Q: What does r2SCAN + spin-orbit coupling give for conduction-band electrons in zirconium germanate [No. 141]?
A: The absolute Seebeck coefficient S(T = 600 K) at doping level N = 1e+18 cm⁻³ is -574 uV/K, the absolute Seebeck coefficient S(T = 600 K) at doping level N = 1e+19 cm⁻³ is -379 uV/K, the absolute Seebeck coefficient S(T = 600 K) at doping level N = 1e+20 cm⁻³ is -206 uV/K and the absolute Seebeck coefficient S(T = 600 K) at doping level N = 1e+21 cm⁻³ is -129 uV/K.

Q: What does r²SCAN give for Cu₄AuAl intermetallic [No. 12]?
A: The ε_2 at 0.5 eV excluding the intraband (Drude) term is 70, the ε_2 at 0.75 eV excluding the intraband (Drude) term is 39, the ε_2 at 1 eV excluding the intraband (Drude) term is 15, the ε_2 at 1.25 eV excluding the intraband (Drude) term is 9.1, the ε_2 at 1.5 eV excluding the intraband (Drude) term is 5.4 and the ε_2 at 2 eV excluding the intraband (Drude) term is 3.7.

Q: What does r2SCAN+U+rVV10 give for Tl₃CaMn₂Cl₉ (thallium calcium manganese chloride) [No. 164]?
A: The Ca-site V_zz is -0.48 ×10²¹ V/m², the Ca quadrupolar asymmetry parameter η_Q is 0.00, the magnitude of the Ca quadrupole coupling constant is 0.477 MHz, the highest Ca NQR frequency is 0.102 MHz, the Mn-site V_zz is 0.178 ×10²¹ V/m² and the Mn quadrupolar asymmetry parameter η_Q is 0.00.

Q: What does r2SCAN+rVV10 with HSE06 band edges give for Sb on Ga's site in Ga4Sb3As [P-43m] (remark: further charges may be stable)?
A: The (+/2+) level relative to the valence band maximum is 0.17 eV and the (+/2+) level's depth below the conduction band minimum is 0.30 eV.

Q: What does r2SCAN+rVV10 give for the P6/mmm YCu₅(101̄0)/P6₃/mmc Ta₂AlC(0001) interface?
A: The work of separation W_sep is 3.99 J m-2, the shortest interatomic distance across the interface is 2.42 Å and the work function difference (film minus the substrate) is -0.800 eV.

Task: estimate the HSE06 + spin-orbit coupling result for holes in the valence band of sodium silicide [No. 15].
Answer: absolute Seebeck coefficient S(T = 300 K) at doping level N = 1e+18 cm⁻³ 593 uV/K, absolute Seebeck coefficient S(T = 300 K) at doping level N = 1e+19 cm⁻³ 394 uV/K, absolute Seebeck coefficient S(T = 300 K) at doping level N = 1e+20 cm⁻³ 198 uV/K and absolute Seebeck coefficient S(T = 300 K) at doping level N = 1e+21 cm⁻³ 59 uV/K

Q: What does r²SCAN give for NbMgLaSrO₆ [No. 82]?
A: The average ion-clamped dielectric constant is 4.40.

Task: estimate the GGA-PBEsol result for the (110) surface of HfAu2 [I4/mmm].
Answer: work function 4.5 eV

Q: What does r²SCAN give for SrIr₄Ga₂Ge₄ (strontium iridium gallium germanide) [No. 121]?
A: The shear modulus of elasticity is 88.0 GPa, the elastic modulus is 221 GPa, the Poisson's ratio ν is 0.26, the density ρ is 10.7 g/cc, the bulk modulus is 150 GPa and the universal anisotropy is 0.29.

Q: What does r²SCAN give for Mg4Pd2InGa [P-6m2]?
A: The elastic modulus c11 is 141 GPa, the elastic modulus c12 is 80.6 GPa, the elastic modulus c13 is 40.0 GPa, the elastic modulus c33 is 111 GPa and the elastic modulus c44 is 34.0 GPa.

Task: estimate the QSGW with the vertex result for Al₂Ge₅O₁₃ [No. 2].
Answer: QP energy gap at the vertex-corrected QSGW level 6.52 eV and lowest direct QP bandgap (QSGW incl. vertex correction) 6.52 eV

Task: estimate the r2SCAN + spin-orbit coupling result for conduction-band electrons in IrAsSe [No. 29].
Answer: absolute Seebeck coefficient S(T = 300 K) at doping level N = 1e+18 cm⁻³ -447 uV/K, absolute Seebeck coefficient S(T = 300 K) at doping level N = 1e+19 cm⁻³ -253 uV/K, absolute Seebeck coefficient S(T = 300 K) at doping level N = 1e+20 cm⁻³ -93 uV/K and absolute Seebeck coefficient S(T = 300 K) at doping level N = 1e+21 cm⁻³ -53 uV/K

Task: estimate the r2SCAN+U result for Cu₂Ba₂Te₄O₁₁Br₂ [No. 2].
Answer: magnetic moment per atom 0.0 Bohr magnetons per atom

Q: What does r²SCAN give for Sc₃Co intermetallic [No. 194] (in the Sc₃Sn lattice) (remark: doubtful: the cells may be in different spin or electronic states, so their differences needn't come from the stated change)?
A: The lowest zone-center optical phonon frequency (negative if imaginary) is -811.2 cm-1.

Task: estimate the r2SCAN+U result for RbNp₂Cl₈ (rubidium neptunium chloride) [No. 2].
Answer: modulus of the Np atomic spin moment with SO coupling 3.19 μ_B and net spin moment with SOC 6.74 μB per formula unit

Q: What does r²SCAN give for Mg3Zn5 [Cmmm]?
A: The ħω_p is 8.34 eV, the √⟨v_F²⟩ is 12.1 ×10⁵ m/s, the ρλ is 8.94 ×10⁻¹⁶ Ω m², the minimum plasma frequency is 8.06 eV, the ω_p,max is 8.54 eV and the resistivity–mean free path product along the best axis is 8.42 ×10⁻¹⁶ Ω m².

Task: estimate the r²SCAN result for LaAs₃O₉ [No. 20].
Answer: energy above the convex hull 31 meV atom⁻¹, energy of cohesion 4.76 eV per atom and density ρ 4.16 g/cc

Q: What does r2SCAN + spin-orbit coupling give for conduction-band electrons in Cu₄SiP₈ [No. 88]?
A: The highest power factor normalised by the relaxation time at 300 K is 25 ×10¹⁰ W/(m K² s), the highest power factor normalised by the relaxation time at 600 K is 48 ×10¹⁰ W/(m K² s) and the highest power factor normalised by the relaxation time at 900 K is 60 ×10¹⁰ W/(m K² s).

Q: What does r²SCAN give for BaCoZn2Ga [P4/mmm]?
A: The shear modulus of elasticity is 38.7 GPa, the elastic modulus is 96.4 GPa, the Poisson's ratio ν is 0.25, the density ρ is 6.28 g/cc, the bulk modulus is 63.2 GPa and the universal anisotropy is 2.3.

Q: What does r²SCAN give for Ag₂GaS₃ (silver gallium sulfide) [No. 44]?
A: The ε_1 at 633 nm is 2.7 and the imaginary part of the dielectric constant at a wavelength of 633 nm is 0.84.

Task: estimate the r²SCAN result for YAg4Au [F-43m].
Answer: B_0 102 GPa

Task: estimate the r²SCAN result for CaAg3Au2 [C2/m].
Answer: density of states at the Fermi energy 0.28 per eV per atom

Task: estimate the r²SCAN result for ordered Mg₀.₂₅Zn₀.₇₅S₀.₅Se₀.₅ [No. 42].
Answer: V/N 22 Å³/atom

Q: What does r2SCAN+rVV10 with HSE06 band edges give for P4/nmm SmSF(001) with a Cmce P(010) overlayer (remark: 4f levels left out)?
A: The hole barrier from the film into the substrate is 2.24 eV and the electron barrier from the substrate into the film is 0.59 eV.

Q: What does r²SCAN give for Sc₂Pt₂Ag intermetallic [No. 127]?
A: The shear modulus of elasticity is 38.4 GPa, the elastic modulus is 105 GPa, the Poisson's ratio ν is 0.36, the density ρ is 10.5 g/cc, the bulk modulus is 125 GPa and the universal anisotropy is 0.52.

Q: What does r²SCAN give for NH4LiBeF4 [Pna21]?
A: The V/N is 9 Å³/atom.
In the lab, NH4LiBeF4 (Pca21) shows a volume of 9.35 Å³/atom (diffraction).

Task: estimate the r²SCAN result for CaPbGa4O8 [Imm2].
Answer: m_h* along a 1.8 m₀, m_h* along c 2.8 m₀ and b-axis hole effective mass 2.9 m₀

Q: What does rVV10 give for an isolated sheet of TaHfSe₂Te₂ [No. 8] (number of layers: 3)?
A: The cleavage energy is 0.5 J m-2.

Q: What does r2SCAN+SOC give for CuAu-type PtNi?
A: The magnetic moment per atom is 0.6 Bohr magnetons per atom.
In the lab, Ni0.5Pt0.5 (alloy, Fm-3m) shows a saturation moment per atom of 0.22 μB (average moment per atom).

Task: estimate the r²SCAN result for Cs2TcOF5 [I4mm].
Answer: energy above the convex hull 45 meV atom⁻¹, energy of cohesion 4.29 eV per atom and density ρ 4.19 g/cc

Task: estimate the r²SCAN result for Sc₃As₂ (scandium arsenide) [No. 62].
Answer: magnetic moment per atom 0.0 Bohr magnetons per atom

Task: estimate the Boltzmann equation in r2SCAN+rVV10, with Sc's mass set to 89 result for ScIn₁₇N₁₈ (scandium indium nitride) [No. 160] (temperature: 300, grain: 20, mass of: Sc, mass: 89.0).
Answer: κ_l,avg (300 K, BTE, r2SCAN, mass of one element modified) 71.81 W/(m·K), r2SCAN Boltzmann-transport lattice thermal conductivity κ_l along the best-conducting direction at 300 K after mass substitution on one element 80.88 W/(m·K), lowest directional κ_L at 300 K (r2SCAN, phonon BTE, mass of one element altered) 67.28 W/(m·K), ratio of maximum to minimum directional lattice thermal conductivity at 300 K from the Boltzmann transport equation with r2SCAN and an altered atomic mass for one element 1.20, orientationally averaged lattice thermal conductivity κ_l at 300 K with monoisotopic elements and mass substitution on one species (Peierls–Boltzmann equation, r2SCAN) 72.33 W/(m·K) and r²SCAN BTE mode-averaged phonon linewidth normalized by frequency at 300 K with mass substitution on one element 0.22 %